r2SCAN predicts that MgTi4Se8 [C2/m, monoclinic] has a mean-field estimate of the ordering temperature of 296 K and a paramagnetic Curie–Weiss temperature of 296 K.

r2SCAN gives Sc4Se5S [C2/m, monoclinic] (for T = 300 K) a κph ∥ a of 3.0 W/m·K, a κL,b of 5.6 W/m·K and a κ_lat (c axis) of 2.0 W/m·K.

r2SCAN gives Al2GeO5 [Pnnm, orthorhombic] a relative change in cell parameter a (%) for a relative volume change of 1% of 0.43, a percent change in lattice parameter b per 1% change in volume of 0.35 and an axial strain εc (%) at a volume strain of 1% of 0.22.

r2SCAN gives ErZnGa [P63/mmc, hexagonal] an unscreened Drude plasma frequency ħω_p of 4.14 eV, a minimum Drude plasma frequency over polarization directions of 2.84 eV, a position of the lowest plasmon resonance of 14.13 eV, a −ε1/ε2 at 633 nm of 0.46, an absorptance averaged over the solar spectrum in the opaque limit of 42 % and a visible transmittance T_vis at a film thickness of 10 nm of 38 %.

HSE06 gives TlHS4 [P-1, triclinic] a calculated Eg of 2.45 eV.

r2SCAN+rVV10 gives K2Sc2PuS6 [C2/m, monoclinic] an electric field gradient Vzz at K of -2.08 ×10²¹ V/m², an electric field gradient asymmetry η at the potassium nucleus of 0.01, a size of the K NMR quadrupolar coupling CQ of 3.03 MHz, a frequency of the uppermost K NQR line of 1.51 MHz, an electric field gradient Vzz at Sc of 0.48 ×10²¹ V/m² and an electric field gradient asymmetry η at the scandium nucleus of 0.58.

r2SCAN gives Li3NdHo2Se6 [C2/m] an effective mass of electrons of 0.45 m₀.

r2SCAN+rVV10 gives KTcP [P4/nmm, tetragonal] a size of the Tc NMR quadrupolar coupling CQ of 25.7 MHz, a frequency of the uppermost Tc NQR line of 4.29 MHz, an electric field gradient Vzz at P of -1.19 ×10²¹ V/m² and an electric field gradient asymmetry η at the phosphorus nucleus of 0.00.

r2SCAN gives ε-Bi2O3 [Pccn] (-3% biaxial strain in the (100) plane) a length of lattice vector b of 12.31 Å, a unit cell dimension c of 5.435 Å, a ρ_calc of 8.718 g/cc, an average nearest-neighbour interatomic distance of 2.110 Å, a smallest first-neighbour distance of bismuth of 2.093 Å and a largest Bi–ligand distance in the first coordination shell of 2.481 Å. In experiments on Bi2O3 (Pccn), a = 4.955, b = 12.73, c = 5.585 Å (293 K, diffraction, on the paper's own axes). In experiments on unstrained Bi2O3 (α (bismite), P21/c), the density is 9.37 g/cm³ (calculated from unit cell, X-ray density).

HSE06 gives Pb4As2O [I4mm, tetragonal] (cell parameters taken from Ba4As2O) a calculated Eg of 0.52 eV.

Boltzmann transport at a constant relaxation time (r2SCAN's bands fitted to HSE06's, with spin-orbit coupling) predicts that Au3InO6 [C2/m, monoclinic] (temperature: 900, bands: hse06, doping: 19) has an n-type Seebeck coefficient S (10¹⁹ cm⁻³, 900 K, CRTA) of -536 μV/K, a m*_cond (10¹⁹ electrons/cm³, 900 K) of 1.12 m₀, a Nv*K* (n-type, 10¹⁹ cm⁻³, 900 K) of 2.7, a power factor S²σ at optimal electron doping at 900 K for a relaxation time of 10 fs of 51.2 μW/(cm K²), a best-axis power factor S²σ at optimal electron doping at 900 K for a relaxation time of 10 fs of 76.5 μW/(cm K²) and a ratio of the maximum n-type power factor along the best axis to the worst-axis power factor at the same carrier concentration and 900 K of 5.7.

r2SCAN predicts that ZrTiGeSi3 [C2, monoclinic] (+3.6% [001] uniaxial strain) has a volume per atom of 16.1 Å³ per atom.

r2SCAN+rVV10 shifted to the HSE06 gap predicts that C14H10CdN6S2 [P-1, triclinic] has a long-wavelength limit of the optical refractive index n∞ of 1.96, an ε∞ of 3.86, a refractive index at 589 nm of 2.10, a static electronic birefringence of 0.596, a birefringence value (Δn) at λ = 589 nm of 0.830 and an optical absorption edge at 1 μm⁻¹ (direct transitions only) of 2.88 eV.

SevenNet-l3i5 (machine-learned potential) predicts that orthorhombic platinum silicide (remark: without LO-TO splitting) has a maximum zone-center phonon frequency (no LO-TO splitting) of 362 cm⁻¹.

r2SCAN predicts that Sr3P6O6N8 [P-3] (at 300 K) has a 50% thermal conductivity accumulation frequency at 100 nm grain size of 98 cm⁻¹ and a 90% thermal conductivity accumulation frequency at 100 nm grain size of 538 cm⁻¹.

PBEsol gives ZrNbWAl9 [Fmm2, orthorhombic] a ρ_calc of 5.361 g/cc, an average nearest-neighbour interatomic distance of 2.685 Å, an a-axis length of 5.425 Å, a length of lattice vector b of 8.569 Å, a unit cell dimension c of 16.28 Å and an average of the 12 shortest interatomic distances from the Zr site of 2.832 Å.

r2SCAN+rVV10 predicts that C(0001) (P63/mmc) on top of HfO2(10-1) (P21/c) (remark: this method failed a lab check: work of separation) has an ideal work of separation of 0.31 J m⁻².

r2SCAN+U shifted to the HSE06 gap predicts that U(PO4)F [Pnma, orthorhombic] has an optical absorption edge at 1 μm⁻¹ (direct transitions only) of 3.43 eV, a calculated absorption onset energy minus bandgap of 0.07 eV, an optical absorption edge at 10 μm⁻¹ (direct transitions only) of 5.39 eV, a direct absorption coefficient at 589 nm of 0.00 per μm and an ideal solar cell efficiency for a 0.5 μm thick absorber with direct absorption only of 1.4 %.

HSE12s predicts that Nb3Ru4In [R-3m, rhombohedral] (under biaxial strain of -1.5% in the (0001) plane) has a calculated Eg of 0.00 eV.

r2SCAN+U gives TlMn3(BO3)4 [C2, monoclinic] a distance to the convex hull of 54 meV per atom, a ρ_calc of 5.01 g/cc and a formation energy E_f calculated with spin–orbit coupling (SOC) of -2.173 eV atom⁻¹.

r2SCAN+rVV10 predicts that Sc15N17(001) surface [P4/mmm, tetragonal] has a γ_surf of 0.32 J m⁻².

r2SCAN predicts that Pd2CuAl3 [P-3m1] has a calculated Eg of 0.00 eV.

r2SCAN gives NiV4S8(20-1) surface [C2/m, monoclinic] (outermost layer S, subsurface 2 S, S and 3 V, from the bulk band edges) an E_vac − E_CBM of 5.86 eV.

HSE06 predicts that Zr-site Ge next to O-site C (Ge_Zr–C_O) in monoclinic zirconia [P21/c, monoclinic] has an association energy (positive if bound) for Fermi level in the middle of the gap of 2.59 eV and an association energy (positive if bound) for neutral defects of 2.01 eV.

r2SCAN predicts that Bi2ZnPtO6 [P21/c, monoclinic] has an effective electron mass at 4° to the c direction of 0.66 m₀, an electron effective mass me* along the b direction of 0.79 m₀ and a conduction-band effective mass 4° off the bc-plane normal of 0.97 m₀.

r2SCAN predicts that CaNi2Al8 [Pbam] has a Bader partial charge averaged over Ca sites of 1.27 e, a Bader partial charge averaged over Ni sites of -4.03 e and a Bader partial charge averaged over Al sites of 0.85 e.

HSE06 gives Zn2TiO4 [C2/m] a volume per atom of 11.6 Å³ per atom. As measured, Zn2TiO4 (P4322) has a volume of 10.81 Å³/atom (diffraction).

GFN1-xTB (tight binding) predicts that Ge5Si3 [Pm, monoclinic] (remark: without LO-TO splitting) has a maximum zone-center phonon frequency (no LO-TO splitting) of 329 cm⁻¹.

r2SCAN+rVV10 shifted to the HSE06 gap predicts that Zn2AuGaTe4 [I-42m, tetragonal] has a calculated absorption onset energy minus bandgap of 0.04 eV, an optical absorption edge at 10 μm⁻¹ (direct transitions only) of 2.35 eV, a direct absorption coefficient at 589 nm of 6.1 per μm and an ideal solar cell efficiency for a 0.5 μm thick absorber with direct absorption only of 31.4 %.

r2SCAN gives Cs2MgFe(CN)6 (cesium magnesium hexacyanoferrate(II)) [Fm-3m, cubic] a conduction-band density-of-states effective mass of 6.8 m₀, a 300 K effective density of conduction-band states NC of 4.4e+20 cm^-3, an energy offset of the second conduction band from the first of 0.00 eV, a valence-band hole effective mass of 3.3 m₀, a mh* (DOS) of 13 m₀ and a Nv at room temperature of 1.2e+21 cm^-3.

r2SCAN+rVV10 gives MgCPH6Cl3 [P1, triclinic] a C 2p electron count per atom (filled states) of 3.6, a P 3p electron count per atom (filled states) of 2.9, a H 1s electron count per atom (filled states) of 0.7, a hydrogen 1s band centre (filled states only, valence band top at zero) of -4.91 eV, a Cl 3p electron count per atom (filled states) of 5.8 and a chlorine 3p band centre (filled states only, valence band top at zero) of -1.05 eV.

PBEsol gives LaRhF6 [R-3] an average nearest-neighbour interatomic distance of 2.011 Å.